The element plutonium has a first ionization energy of 6.03 eV. For americium, the first ionization energy is 5.97 eV.